HSE06 run on Mg3Zn4O7 (R3m), +2% biaxial strain in the (0001) plane finished: computed band gap = 2.95 eV
HSE12 run on triclinic MgGaAlSeS2Te (P1), +0.8% isotropic strain within the (001) plane finished: computed band gap = 3.27 eV
HSE06 run on tetragonal AuCu2Zn (I4/mmm) finished: computed band gap = 0.00 eV
GW (G0W0 from PBEsol) run on NiAs-type NbS, uniaxial strain ε = -3% along [1-100] finished: computed band gap = 0.00 eV
r2SCAN run on rhombohedral Na3InCl6 (R3), at 3 GPa finished: computed band gap = 4.56 eV
HSE06 run on monoclinic Sn2Cd3STe4 (C2/m), with the lattice vectors of Sn2Ge3STe4 finished: computed band gap = 0.00 eV
HSE06 run on hexagonal LuCuSn (P6_3mc) finished: computed band gap = 0.00 eV
LDA run on orthorhombic Al5P3As2 (Imm2), at 2 GPa finished: computed band gap = 1.33 eV
r2SCAN run on orthorhombic Zn2AlNO2(100) slab (Cmc2_1), 14.2 Å thick layer finished: computed band gap = 2.38 eV
HSE06 run on Zn2SiTe4 (I-42m) finished: computed band gap = 2.16 eV
DD-r²SCANH with spin-orbit coupling run on cubic Zn3BeTe4 (P-43m) finished: computed band gap = 2.74 eV
HSE06 run on orthorhombic Ca7Pt24GeO48 (Cmm2) finished: computed band gap = 1.04 eV
HSE06, corrected for spin-orbit coupling run on triclinic Rb2In2(Te4O10)(TeO3)2 (P-1) finished: computed band gap = 4.36 eV
r2SCAN run on trigonal La3Cu2Zn2P4 (P-3m1) finished: computed band gap = 0.00 eV
HSE06 run on rhombohedral Tl2BaS2 (R-3m) finished: computed band gap = 2.27 eV
PBEsol run on Cr (Im-3m) finished: computed band gap = 0.00 eV [measured: band gap 0 eV (a metal, no gap)]